Calculated properties

Compound & Space group & System & Theory & Remark & Result & lab value \\
\hline
orthorhombic Ba4FeTaO8 & Cmmm & (041) surface plane, BaO-terminated, with a half layer of Fe and 2 O beneath & r2SCAN+U & - & unoccupied surface-state position below the conduction band edge 1.07 eV; isotropic surface stress f (tensile positive) 0.3 N/m & - \\
tetragonal cesium perrhenate & I41/a & - & r2SCANh & - & static relative permittivity 4.9 & - \\
rhombohedral Zr3Ir4 & R-3 & - & r2SCAN & - & ⟨ε_2^inter⟩ (800–2500 nm) 49 & - \\
Ti5TaC4 & C2/m & - & r2SCAN & - & theoretical electronic band gap E_g with SOC included 0.00 eV & - \\
wurtzite cadmium selenide & - & at p = 0.5 GPa & PET-MAD-S 1.6 (machine-learned potential) & - & average volume per atom 28.5 Å3/atom & CdSe (P63mc) at ambient pressure: volume 28.05 Å³/atom (diffraction) \\
rhombohedral Cu3VTe3Se & R3m & - & r2SCAN & - & root-mean-square displacement of Cu along one axis at 298 K 0.119 Å; root-mean-square displacement of V along one axis at 298 K 0.089 Å; root-mean-square displacement of Te along one axis at 298 K 0.104 Å; root-mean-square displacement of Se along one axis at 298 K 0.104 Å & - \\
orthorhombic CuRh2F11 & Iba2 & - & r2SCAN+rVV10 & - & E_above_hull 83 meV/atom; cohesive energy (E_coh) 3.44 eV/atom; density 4.15 g/cm3 & - \\
stannite copper zinc silicon sulfide & I-42m & - & r2SCAN & - & pressure derivative of the band gap 58.0 meV/GPa; theoretical band-gap deformation potential dE_g/d ln V -5.12 eV; theoretical hydrostatic deformation potential of the lowest direct gap (dE/d ln V) -5.12 eV; bulk modulus under hydrostatic loading 88.4 GPa & - \\
triclinic C11H13FN2O5 & P-1 & - & r2SCAN+rVV10 & - & shear elastic modulus 9.0 GPa; elastic modulus 23.3 GPa; Poisson's ratio 0.30; density 1.65 g/cm3; bulk modulus under hydrostatic loading 14.9 GPa; A^U 7.1 & - \\
CsClF2 & Pnnm & - & r2SCAN & - & absolute value of the nuclear quadrupole coupling constant of chlorine 140 MHz; highest pure quadrupole resonance frequency of chlorine 70.0 MHz; V_zz(F) 22.6 ×10²¹ V/m²; quadrupole asymmetry parameter for fluorine 0.00 & - \\
monoclinic Pb4Se3Te & P21/m & (001) surface plane, thickness t = 10.1 Å & HSE06 & - & theoretical direct band gap 1.524 eV & - \\
tetragonal Sc2Ir5SiB2 & P4/mbm & electrons & HSE06 + SOC & - & Seebeck coefficient (1e+18 cm⁻³ doping, 900 K) -44 μV K⁻¹; Seebeck coefficient (1e+19 cm⁻³ doping, 900 K) -44 μV K⁻¹; Seebeck coefficient (1e+20 cm⁻³ doping, 900 K) -43 μV K⁻¹; Seebeck coefficient (1e+21 cm⁻³ doping, 900 K) -37 μV K⁻¹ & - \\
orthorhombic Cr3Au5 & Cmmm & at p = 6 GPa & r2SCAN & not the ground state & magnetic moment 1.60 Bohr magnetons per atom & - \\
triclinic Mg2Pd5Pt4 & P-1 & - & r2SCAN & - & stiffness coefficient c44 60.6 GPa; stiffness coefficient c55 73.3 GPa; stiffness coefficient c66 51.8 GPa; stiffness coefficient c14 7.1 GPa; stiffness coefficient c15 -6.4 GPa; stiffness coefficient c16 21.0 GPa & - \\
monoclinic La2ScVO6 & P21/c & - & r2SCAN+U & - & shear elastic modulus 82.3 GPa; elastic modulus 213 GPa; Poisson's ratio 0.29; density 6.12 g/cm3; bulk modulus under hydrostatic loading 170 GPa; A^U 0.09 & - \\
β-InSe & P63/mmc & (0001) surface & LDA & - & surface ionization potential (IP) 5.79 eV & - \\